Simulation summary

crystal  space group  functional  result  expt.
Ba3Bi4  Cmcm  r2SCAN+rVV10  energy above hull 14 meV/atom; cohesive energy 3.39 eV/atom; states at Fermi level 0.22 per eV per atom; unenhanced Sommerfeld coefficient 3.57 mJ/(mol K²); density 7.54 g/cm³; formation energy with spin-orbit coupling -0.985 eV/atom  -
MgHfIr₂  P4/mmm  r2SCAN  energy above hull 43 meV/atom; cohesive energy 6.45 eV/atom; states at Fermi level 0.11 per eV per atom; unenhanced Sommerfeld coefficient 1.00 mJ/(mol K²); density 15.25 g/cm³; formation energy with spin-orbit coupling -0.853 eV/atom  -
Te₂Se  P3̄m1  r2SCAN+rVV10  energy above hull 83 meV/atom; cohesive energy 2.51 eV/atom; states at Fermi level 0.29 per eV per atom; unenhanced Sommerfeld coefficient 2.04 mJ/(mol K²); density 6.53 g/cm³; formation energy with spin-orbit coupling 0.064 eV/atom  -
CaW₂O₆  Pmn2₁  r2SCAN  energy above hull 70 meV/atom; cohesive energy 6.44 eV/atom; states at Fermi level 0.23 per eV per atom; unenhanced Sommerfeld coefficient 4.95 mJ/(mol K²); density 7.40 g/cm³; formation energy with spin-orbit coupling -2.539 eV/atom  -
BaCu₆Sn₂  P4/mmm  r2SCAN  energy above hull 134 meV/atom; cohesive energy 3.65 eV/atom; states at Fermi level 0.33 per eV per atom; unenhanced Sommerfeld coefficient 7.02 mJ/(mol K²); density 7.55 g/cm³; formation energy with spin-orbit coupling -0.099 eV/atom  -
LaNi₄Sn₆  Fmm2  r2SCAN  energy above hull 104 meV/atom; cohesive energy 4.10 eV/atom; states at Fermi level 0.47 per eV per atom; unenhanced Sommerfeld coefficient 12.2 mJ/(mol K²); density 8.25 g/cm³; formation energy with spin-orbit coupling -0.276 eV/atom  -
Sc7Sn3N2  I4/mmm  r2SCAN  energy above hull 15 meV/atom; cohesive energy 5.18 eV/atom; states at Fermi level 0.52 per eV per atom; unenhanced Sommerfeld coefficient 14.8 mJ/(mol K²); density 5.02 g/cm³; formation energy with spin-orbit coupling -1.214 eV/atom  -
PuGa₂  P6/mmm  r2SCAN  energy above hull 0.0 meV/atom; cohesive energy 3.51 eV/atom; states at Fermi level 0.75 per eV per atom; unenhanced Sommerfeld coefficient 5.31 mJ/(mol K²); density 10.46 g/cm³; formation energy with spin-orbit coupling -0.526 eV/atom  density = 9.77 g/cm³ (AlB2 type, X-ray), formation enthalpy = -189.9 kJ/mol (solution calorimetry)
Ca₃Pu₂TaN₆  C2/m  r2SCAN  energy above hull 19 meV/atom; cohesive energy 5.59 eV/atom; states at Fermi level 0.34 per eV per atom; unenhanced Sommerfeld coefficient 9.5 mJ/(mol K²); density 8.58 g/cm³; formation energy with spin-orbit coupling -1.486 eV/atom  -
dichromium nitride (Cr2N)  Pbcn  r2SCAN  energy above hull 127 meV/atom; cohesive energy 4.37 eV/atom; states at Fermi level 0.15 per eV per atom; unenhanced Sommerfeld coefficient 1.02 mJ/(mol K²); density 6.26 g/cm³  Cr2N (hexagonal, P-31m): cohesive energy = 4.78 eV per atom (atomization enthalpy at 298 K, thermochemical cycle), density = 6.51 g/cm³ (theoretical)
VW2B4  Immm  r2SCAN  energy above hull 32 meV/atom; cohesive energy 7.01 eV/atom; states at Fermi level 0.31 per eV per atom; unenhanced Sommerfeld coefficient 5.04 mJ/(mol K²); density 11.79 g/cm³; formation energy with spin-orbit coupling -0.512 eV/atom  -
YMg6Ti  P4/mmm  r2SCAN  energy above hull 52 meV/atom; cohesive energy 2.38 eV/atom; states at Fermi level 0.29 per eV per atom; unenhanced Sommerfeld coefficient 5.36 mJ/(mol K²); density 2.56 g/cm³  -
Y2ScAl  P4mm  r2SCAN  energy above hull 66 meV/atom; cohesive energy 4.17 eV/atom; states at Fermi level 0.72 per eV per atom; unenhanced Sommerfeld coefficient 6.80 mJ/(mol K²); density 3.93 g/cm³  -
Ag₂PbOsCl₈  P2/m  r2SCAN+rVV10  energy above hull 46 meV/atom; cohesive energy 3.21 eV/atom; states at Fermi level 0.24 per eV per atom; unenhanced Sommerfeld coefficient 6.8 mJ/(mol K²); density 5.10 g/cm³; formation energy with spin-orbit coupling -0.810 eV/atom  -
Er₂Mo₂C₃  C2/m  r2SCAN  energy above hull 0.0 meV/atom; states at Fermi level 0.22 per eV per atom; unenhanced Sommerfeld coefficient 3.57 mJ/(mol K²); density 9.24 g/cm³  -
Sc₂PtIn  P4/mmm  r2SCAN  energy above hull 52 meV/atom; cohesive energy 4.96 eV/atom; states at Fermi level 0.69 per eV per atom; unenhanced Sommerfeld coefficient 6.52 mJ/(mol K²); density 8.23 g/cm³; formation energy with spin-orbit coupling -0.910 eV/atom  -